Formula  Symmetry  Case  experimental value  Method  Remark  Top optical phonon [cm-1]
tetragonal InCo6Sb  P4/mmm, no. 123  -  -  DFT-PBEsol  without LO-TO splitting  258
Hg4CdSe4Te  Imm2  -  -  DFT-PBEsol  without LO-TO splitting  174
cubic Ag3Pt  Pm-3m, no. 221  -  -  DFT-r2SCAN  without LO-TO splitting  177
NbWGaC  Pm  -  -  PET-MAD-S 1.6 (machine-learned potential)  without LO-TO splitting  694
trigonal Zn8SeTe7  P3m1, no. 156  -  -  DFT-r2SCAN  without LO-TO splitting  223
tetragonal InPdIrSc  I-4m2, no. 119  -  -  DFT-PBEsol  without LO-TO splitting  256
PbGe2Si5  P3m1  -  -  DFT (LDA)  without LO-TO splitting  472
rhombohedral RhPbF6  R-3, no. 148  -  -  SevenNet-l3i5 (machine-learned potential)  without LO-TO splitting  498
monoclinic Zr2FeNaF11  C2/m, no. 12  -  -  r2SCAN+U  has imaginary modes; without LO-TO splitting  627
monoclinic SbSBr (antimony sulfobromide)  C2/m, no. 12  -  -  MACE-MPA-0+D3(BJ) (machine-learned potential)  without LO-TO splitting  311
hexagonal PdSrP  P63/mmc, no. 194  -  -  HSE03+SOC  without LO-TO splitting  305
tetragonal LiPtTi4  P4/mmm, no. 123  (110) plane strained biaxially by -2.4%  -  PET-OMat-S (machine-learned potential)  without LO-TO splitting  400
trigonal Ga4B2As3Sb3  P3m1, no. 156  (0001) plane strained biaxially by +1%  -  N12  without LO-TO splitting  631
orthorhombic Pb2Mg2Cs4As3P  Fmm2, no. 42  with the lattice vectors of Cs4Mg2Cd2As3P  -  PET-MAD-S 1.6 (machine-learned potential)  without LO-TO splitting  249
tetragonal WCr3Sb8  P422, no. 89  -  -  DFT-r2SCAN  without LO-TO splitting  201
rhombohedral AuScTe2  R-3m, no. 166  -  -  DFT-HSE06  without LO-TO splitting  209
double perovskite Ca2NaIO6  -  -  highest zone-centre phonon 717 cm⁻¹ (powder, Raman)  DFT-r2SCAN  without LO-TO splitting  717
Sr2HfMoO6  P21/c  -  -  r2SCAN+U  without LO-TO splitting  814
Ir2CoNi  C2/m  +1.5% uniaxial strain along [100]  -  DFT-r2SCAN  without LO-TO splitting  250
orthorhombic Cu2Sr2O5  Pbam, no. 55  -  -  DFT-r2SCAN  without LO-TO splitting  575
rhombohedral Al5AsSb4  R3m, no. 160  under 6 GPa pressure  -  DFT-PBEsol  without LO-TO splitting  388
trigonal Cu8Ru3Ni  P-3m1, no. 164  with the lattice vectors of Co3NiCu8  -  PET-OMat-S (machine-learned potential)  without LO-TO splitting  302
Hf2Ru  P-3m1  -  -  DFT-HSE06  without LO-TO splitting  185
Ce2Si2O7  P21/c  -  -  r2SCAN+U  without LO-TO splitting  1095
tetragonal Al2Cu2IrPtTi2  P-4m2, no. 115  -  -  DFT-PBEsol  without LO-TO splitting  341
rhombohedral Ti4SiC5  R3m, no. 160  -  -  GFN1-xTB (tight binding)  doubtful: it relaxed to a cell whose proportions differ from the given one's by over 8%; without LO-TO splitting  1560
CsCdTlCl6  P312  +1.5% biaxial strain in the (0001) plane, other dimensions held  -  DFT-r2SCAN  without LO-TO splitting  242
tetragonal Hg3Mg2Te5  I-4m2, no. 119  -  -  SevenNet-l3i5 (machine-learned potential)  without LO-TO splitting  234
trigonal Pd25Ge9  P-3, no. 147  -  -  DFT-r2SCAN  without LO-TO splitting  246
orthorhombic AlScSr2O5  Ima2, no. 46  -  -  DFT-r2SCAN  without LO-TO splitting  811
hexagonal GaNi2Eu  P63/mmc, no. 194  -  -  DFT-HSE06  without LO-TO splitting  253
trigonal CdPb2I6  P-31m, no. 162  (0001) plane strained biaxially by -0.75%  -  rVV10  without LO-TO splitting  116